First-principles data

compound; space group; functional; theoretical target G0W0 bandgap for the scissors-shifted spectrum [eV]; theoretical G₀W₀ quasiparticle band gap [eV]; experiment
ZnAl2Se4; I-4; G₀W₀@r²SCAN; 3.98; 3.98; band gap = 3.52 eV (13 K, optical energy gap)